Computed values

Formula	Space group	Case	Method	Result	measured
C$_6$H$_9$FO$_4$	#19	under 6 GPa pressure	r2SCAN+D3(BJ)	cell length a 6.956 Å; lattice parameter b 7.655 Å; cell parameter along the c axis 10.49 Å; density 1.952 g cm⁻³; nearest-neighbor distance averaged over all atoms 1.124 Å; min. H–1NN distance 0.985 Å	C6H9FO4 (P212121): a = 7.357, b = 8.286, c = 11.789 Å (150 K, diffraction, on the paper's own axes)
LaAuZn$_2$In	#119	Pb at the In position, site fraction 1/5	r2SCAN	cell length a 4.428 Å; cell parameter along the c axis 11.01 Å; average distance from the impurity site to the 4 nearest atoms 2.740 Å; change in average atomic volume 0.708 %	-
CoPdGe4	R-3m	-2% biaxial strain in the (0001) plane	r2SCAN	cell length a 3.960 Å; cell parameter along the c axis 21.55 Å; density 7.760 g cm⁻³; nearest-neighbor distance averaged over all atoms 2.446 Å; min. Co–1NN distance 2.405 Å; longest Co bond length in the first coordination shell 2.443 Å	-
Be$_2$SnGeAs$_4$	#82	-	r2SCAN	cell length a 5.512 Å; cell parameter along the c axis 11.09 Å; density 5.019 g cm⁻³; nearest-neighbor distance averaged over all atoms 2.330 Å	-
Ta$_3$MoSi$_2$C$_6$	#156	P at the C position (site 5 of 6), site fraction 1/24	r2SCAN	cell length a 3.234 Å; cell parameter along the c axis 16.96 Å; average distance from the impurity site to the 4 nearest atoms 2.330 Å; change in average atomic volume 1.543 %	-
GaAlS$_2$Se	#8	-	r2SCAN	cell length a 12.42 Å; lattice parameter b 3.748 Å; cell parameter along the c axis 5.470 Å; density 3.453 g cm⁻³; nearest-neighbor distance averaged over all atoms 2.262 Å; β angle of the conventional unit cell 115.1 °	-
IrRhZnGa	#216	-	PBEsol	cell length a 5.982 Å; density 13.35 g cm⁻³; nearest-neighbor distance averaged over all atoms 2.590 Å	-
Ru$_9$Ir$_7$	#156	Pd at the Ru position (site 7 of 9), 11.1% Pd doping	r2SCAN	cell length a 2.719 Å; cell parameter along the c axis 34.76 Å; average distance from the impurity site to the 12 nearest atoms 2.744 Å; change in average atomic volume 0.655 %	-
Cs$_4$CrSe$_4$	#121	-	HSE06	cell length a 7.268 Å; cell parameter along the c axis 14.20 Å; density 3.983 g cm⁻³; nearest-neighbor distance averaged over all atoms 2.906 Å; avg. NN distance (Se) 2.339 Å	-
zirconium(III) nitride	#189	under biaxial strain of +1.2% in the (0001) plane	r2SCAN	cell length a 5.541 Å; cell parameter along the c axis 3.030 Å; density 6.508 g cm⁻³; nearest-neighbor distance averaged over all atoms 2.231 Å; min. Zr–1NN distance 2.210 Å; longest Zr bond length in the first coordination shell 2.273 Å	unstrained ZrN (B1, Fm-3m): density 7.369 g/cm³ (calculated from X-ray lattice constant)
Pt$_5$SSe$_8$Te	#156	-	r2SCAN+D3(BJ)	cell length a 3.745 Å; cell parameter along the c axis 26.01 Å	-
sodium bromate	#198	-	PBEsol	cell length a 6.681 Å	a = 6.707 Å (gamma-irradiated to 5.11 Mrad, X-ray symmetric focusing camera)
PtIrCu2Al6	Cm	-	PBEsol	cell length a 7.173 Å; lattice parameter b 4.142 Å; cell parameter along the c axis 10.19 Å; density 7.420 g cm⁻³; nearest-neighbor distance averaged over all atoms 2.487 Å; average bond length from Ir to its 11 closest atoms 2.654 Å	-
EuZn$_2$P$_2$	#164	-	vdW-DF3-opt2	cell length a 4.055 Å; cell parameter along the c axis 6.786 Å	a = 4.085, c = 7.002 Å (trigonal anti-La2O3 (CaAl2Si2) type, single crystal, 213 K, single-crystal X-ray diffraction)
CoRh$_3$As$_4$P$_4$	#1	-	r2SCAN	cell length a 5.885 Å; lattice parameter b 5.891 Å; cell parameter along the c axis 5.940 Å; density 6.944 g cm⁻³; nearest-neighbor distance averaged over all atoms 2.298 Å	-
CaGe$_2$P$_2$	#12	-	rVV10	cell length a 6.708 Å; lattice parameter b 3.878 Å; cell parameter along the c axis 8.712 Å; density 3.748 g cm⁻³; nearest-neighbor distance averaged over all atoms 2.619 Å; average bond length from P to its 3 closest atoms 2.544 Å	-